At the r2SCAN+rVV10 level, a Rh(111) coating on Sc2O3(110) (bixbyite type) shows an interfacial spacing d of 1.85 Å.
At the r2SCAN+rVV10 level, KGeI2Cl [P21/m] shows an energy above hull (E_hull) of 51 meV per atom, a cohesive energy (E_coh) of 2.89 eV/atom, a density ρ of 3.53 g/cm3 and an energy of formation including the spin-orbit interaction of -1.039 eV/atom.
At the r2SCAN+U shifted to the HSE06 gap level, Mn3Ti(PO4)4 [Pm] shows a calculated blueshift of the absorption onset from the bandgap of 0.46 eV, an E_onset (direct absorption, α = 10/μm) of 1.62 eV, an optical absorption coefficient for vertical transitions at a wavelength of 589 nm of 0.00 per μm and a η_max of an ideal 0.5 μm thick solar cell (direct transitions only) of 8.6 %.
According to r2SCAN+rVV10 with HSE06 band edges, Hf(0001) on a Si2CN4(100) substrate (remark: this method failed a lab check: a barrier's change between two metals on one substrate) has a Schottky barrier height for electrons of 2.67 eV and a Schottky barrier height for holes of 3.09 eV.
According to r2SCAN with HSE06 band edges, a P atom occupying an O lattice site in ferroelectric orthorhombic ZrO2 (Wyck. 4a, frac. coords. 0.13 0.43 0.36) (remark: further charges may be stable) has a PL band width W(300 K) for hole capture by the -1 state of 0.60 eV.
According to r²SCAN, La3Zn [P4/mmm] has a density of electronic states at ε_F of 0.78 per eV per atom.
According to r2SCAN with spin–orbit coupling, Y3FeGa3Ge2 [P-62m] has an orbital magnetic moment of yttrium with spins along c of -0.002 Bohr magnetons, an orbital magnetic moment of iron with spins along c of 0.062 Bohr magnetons, a μ_orb of Y (spins ∥ a) of 0.000 Bohr magnetons and a μ_orb of Fe (spins ∥ a) of 0.047 Bohr magnetons.
According to r²SCAN, TaMoPd2 [Cmmm] has an electron-phonon coupling strength λ of 0.431 and an electron mean free path at room temperature of 6.358 nm.
According to r2SCAN+rVV10, amorphous Hf67La33 oxynitride with 36% N (remark: a learned potential made the glass; this method failed its lab check; its conductivities tend to be low) has an Allen–Feldman κ at 100 K of 0.408 W m⁻¹ K⁻¹, an Allen–Feldman κ at 150 K of 0.540 W m⁻¹ K⁻¹, an Allen–Feldman κ at 200 K of 0.637 W m⁻¹ K⁻¹, an Allen–Feldman κ at 250 K of 0.706 W m⁻¹ K⁻¹, an Allen–Feldman κ at 400 K of 0.815 W m⁻¹ K⁻¹ and an Allen–Feldman κ at 500 K of 0.847 W m⁻¹ K⁻¹.
At the HSE level, NiO [P63/mmc] shows a cell volume per atom of 9 Å³/atom. Measurements on NiO (Fm-3m) find a volume of 9.12 Å³/atom (diffraction).
According to r²SCAN, C8H4ClNO2 [Pna21] has a r²SCAN energy gap without spin-orbit interaction of 1.84 eV.
At the HSE level, ZnHg4S5 [P3m1] (remark: doubtful: it includes the strain energy of another functional's geometry) shows a heat of formation of -0.3 eV/atom.